First-principles data

Within PBEsol, cubic MgZrPt in F-43m (wavelength: 633, thickness: 10) is found to have a smallest eigenvalue of the plasma frequency tensor of 3.53 eV, a reflectance R at λ = 633 nm of 49 %, a −ε_1/ε_2 at 633 nm of 0.00, a L* of 81, an a* of -16 and a b* of 14.

LiCrGe2O6 in C2/c was studied in r2SCAN+U (remark: the magnetic order is undecided), where its maximum local magnetic moment equals 2.39 Bohr magnetons, its magnetization equals 0.31 T and its energy change from FM to the most stable non-FM ordering equals 0.0 meV per magnetic atom. As measured, LiCrGe2O6 (P21/c) has an ordered moment of 2.33 μB (for Cr).